In experiments on Ta (Im-3m), the shear modulus is 68.6 GPa (bcc), the Young's modulus is 186 GPa (bulk), the Poisson's ratio is 0.35 (bcc, soft annealed), the C11 is 262 GPa (single crystal, 298 K) and the C12 is 154.46 GPa (cubic, single crystal, 298 K).
Task: estimate the DFT (LDA) result for Ta (space group Im-3m).
Answer: isotropic shear modulus 68.6 GPa, isotropic Young's modulus 186 GPa, isotropic Poisson's ratio 0.358, elastic constant C11 303 GPa, elastic constant C12 177 GPa and elastic constant C13 177 GPa

When ScAlO3 (Pnma) is measured, the shear modulus is 140 GPa (perovskite, isotropic aggregate).
Q: What does BEEF-vdW give for orthorhombic perovskite scandium orthoaluminate?
A: The isotropic shear modulus is 116 GPa, the isotropic Young's modulus is 292 GPa, the isotropic Poisson's ratio is 0.259, the elastic constant C11 is 419 GPa, the elastic constant C12 is 140 GPa and the elastic constant C13 is 121 GPa.

In experiments on CuCl (F-43m), the shear modulus is 8.78 GPa (zincblende, Hill average from single-crystal stiffnesses, ultrasonic pulse), the Young's modulus is 24.8 GPa, the Poisson's ratio is 0.396 (zincblende, Hill average from single-crystal stiffnesses, ultrasonic pulse), the C11 is 45.4 GPa (single crystal, 300 K) and the C12 is 36.3 GPa (single crystal, 300 K).
Q: What does RPBE give for zinc-blende CuCl (space group F-43m)?
A: The isotropic shear modulus is 11.2 GPa, the isotropic Young's modulus is 30.7 GPa, the isotropic Poisson's ratio is 0.364, the elastic constant C11 is 45.9 GPa, the elastic constant C12 is 33.4 GPa and the elastic constant C13 is 33.4 GPa.

Experimentally, CaZrO3 (Pnma) has a Young's modulus of 180 GPa (ceramic).
Task: estimate the r²SCAN+D3 result for orthorhombic calcium zirconium trioxide (space group Pnma).
Answer: isotropic shear modulus 94.7 GPa, isotropic Young's modulus 239 GPa, isotropic Poisson's ratio 0.261, elastic constant C11 318 GPa, elastic constant C12 93.1 GPa and elastic constant C13 122 GPa